LaIrZn3 intermetallic (No. 63) by r²SCAN → position of the reflectivity dip 480 nm, reflectivity at the dip wavelength 48 %
KFeH4P4O14 (P-1) by r2SCAN+U+rVV10 and HSE06 → ion-clamped dielectric constant 2.56, ionic contribution to the dielectric constant 3.46, real part of the refractive index 1.60, linear birefringence 0.076, electronic zero-frequency reflectivity R(0) 0.053, optical polarizability 22.0 Å³ per formula unit
C15 LaNi2(100), top layer half a layer of La, then 2 Ni by r²SCAN → surface energy γ 1.1 J/m²
thallium bismuth plutonium telluride Tl3BiPu2Te6 (No. 12) by r2SCAN+rVV10 → Pu spin moment magnitude (with SOC) 4.79 μB
strontium osmium oxide SrOsO5 (No. 9) by r²SCAN → E_form -1.7 eV atom⁻¹
antimony pentoxide (No. 55) by r2SCAN shifted to the HSE06 gap → a-axis refractive index at 589 nm 2.22, refractive index along the b axis at 589 nm 2.26, nc(589 nm) 2.09; vs experiment: Sb2O5 (C2/c): refractive index 2 (at 589 nm); Sb2O5 (phase not stated): refractive index 2 (mean index)
barium vanadium chloride BaV2Cl6 (No. 162) by r2SCAN+U+rVV10 → average volume per atom 27 Å³ per atom
CoZnSi (P21/m) by SevenNet-0 (machine-learned potential) → wavenumber of the lowest-lying optical phonon at the Brillouin zone centre (negative if imaginary) 97.99 cm⁻¹
Cs3NiH5 (P4/mbm) by r2SCAN shifted to the HSE06 gap → E_onset (direct absorption, α = 1/μm) 3.33 eV, computed offset of the absorption onset above the band gap 0.20 eV, E_onset (direct absorption, α = 10/μm) 3.59 eV, direct contribution to the absorption coefficient at 589 nm 0.00 per μm, ideal solar cell efficiency η (thickness L = 0.5 μm, direct absorption) 1.9 %
Nb2PdS6 (C2/m), (40-1) surface, ending in S over S, Nb, S and Pd by r2SCAN+rVV10 → scalar surface stress ½ Tr f (positive if tensile) 0.5 N/m
Na2Pb(OH)6 (No. 148) by r2SCAN+rVV10 → energy above the ground-state hull 0.0 meV/atom, energy of cohesion 3.70 eV atom⁻¹, ρ 4.11 g/cm³, E_form (SOC) -1.253 eV atom⁻¹; vs experiment: Na2Pb(OH)6 (phase not stated): density 3.943 g/cm³
hafnon (hafnium silicate), complex of a Si-on-Hf antisite defect and Hf-site Y (Si_Hf–Y_Hf) by HSE → total magnetisation (charge state 0) 1 μB, total magnetisation (charge state -1) 0 μB, total magnetisation (charge state -2) 1 μB, total magnetisation (charge state -3) 0 μB
CsPbSeF (R-3m) by HSE → computed energy band gap 2.2 eV
OsPS (No. 14), for T = 300 K by r²SCAN → ω at 50% κph accumulation (100 nm grains) 118 cm⁻¹, ω at 90% κph accumulation (100 nm grains) 205 cm⁻¹
LaMgRhIn3 intermetallic (No. 51) by r²SCAN (remark: metallic, and in good metals electrons carry most of the heat) → bulk/shear modulus ratio 1.89, speed of longitudinal sound waves 4.16 km s⁻¹, shear wave velocity 2.32 km s⁻¹, Debye-averaged speed of sound 2.58 km s⁻¹, Debye temperature 271 K, glass limit of κ_lat 0.61 W/(m K)
YCu6O8Br (No. 225) by r²SCAN → mean Y on-site force constant 231 N/m, mean Cu on-site force constant 253 N/m, mean Br on-site force constant 23 N/m, mean O on-site force constant 202 N/m
Sb8Te9 (R-3m), neutral Te vacancy, site 6c at 0 0 0.06, Te-rich by r2SCAN+rVV10 → ΔEf 1.6 eV
barium gallium tin selenide Ba2GaSnSe5 (No. 36) by r2SCAN+rVV10 → E_form -1.4 eV atom⁻¹
ytterbium tungsten carbide YbW4C4 (No. 87), (101) surface plane by r²SCAN → work function φ 3.8 eV
yttrium tantalum oxide Y3TaO7 (No. 63), O vacancy (V_O), 16h position, fractional coordinates 0.2, 0.38, 0.53 by r2SCAN with HSE06 band edges (remark: The perfect crystal gains by a distortion that a defect or a carrier set off in another calculation, so it is probably unstable at 0 K, and these numbers are for the undistorted form) → emission linewidth at room temperature for hole capture by the 0 charge state 0.67 eV
cadmium orthoborate (No. 2) by r²SCAN → C45 -8.9 GPa, C46 -5.0 GPa, C56 4.7 GPa
Sc2O3 (P63/mmc) by DD-PBE0 → computed Eg^dir 5.505 eV; vs experiment: Sc2O3 (cubic, Ia-3): band gap 6.0 eV
n = 2 Ruddlesden–Popper Sr3Ti2O7 by HSE → computed energy band gap 3.4 eV; vs experiment: band gap 3.44 eV (powder, 295 K, diffuse reflectance)
Ba6RhAs2Cl3 (No. 12) by r2SCAN+rVV10 → Ba 5p PDOS per atom integrated over occupied states 6.0, occupied Ba 5p band center relative to the valence band maximum -12.86 eV, Rh 4d PDOS per atom integrated over occupied states 9.1, occupied Rh 4d band center relative to the valence band maximum -0.61 eV, As 4s PDOS per atom integrated over occupied states 1.8, occupied As 4s band center relative to the valence band maximum -8.31 eV
film of tetragonal Ta2Se(001) on hexagonal Tb(10-11) by r2SCAN+rVV10 → work per unit area to separate the interface into two free surfaces 1.79 J/m², shortest nearest-neighbour distance across the interface 2.81 Å, contact potential difference V_CPD 0.610 eV
Sb4B19O2N17Br5F (No. 1) by r2SCAN+rVV10 → average volume per atom 14 Å³ per atom
KBaAuTe (P4/nmm) by r²SCAN → total magnetic moment per atom 0.0 μB/atom
HfGe2TiO8 (No. 44) by HSE12 → computed energy band gap 4.0 eV
yttrium hafnium nitride Y3HfN4 (No. 65) by r²SCAN → rms Fermi velocity 0.93 ×10⁶ m/s, electron–phonon coupling-weighted log-average phonon energy ħω_log 35 meV, α²F(ω)/ω-weighted RMS phonon energy 43 meV, λ⟨(ħω)²⟩ 620 meV², λ-weighted median phonon energy 44 meV, ħω_max 74 meV
BiSiTe3 (No. 162), Te-site Se (Se_Te) by r2SCAN+rVV10 with HSE06 band edges → ZPL (h⁺ capture at q = -2) 0.94 eV, lattice reorganization energy λ (h⁺ capture, initial q = -2) 0.33 eV, mean energy of the phonons coupled to hole capture by a centre of charge -2 14 meV, lower bound to the Huang-Rhys S factor for hole capture at a centre in charge state -2 23.5, crossing-point barrier for nonradiative multiphonon hole capture by the center in charge state -2 0.28 eV, PL peak position for radiative hole capture by the -2 charge state 0.61 eV
NaCa2PuO6 (P21/c) by r²SCAN → electron effective mass at 8° from the normal to the bc plane 13 m₀, me* along b 21 m₀, electron mass 8° off the c-axis 38 m₀
NH4GdP4O12 (No. 15) by r²SCAN → C44 39.4 GPa, C55 31.3 GPa, C66 28.4 GPa, C15 -4.6 GPa, C25 -0.8 GPa, C35 -5.1 GPa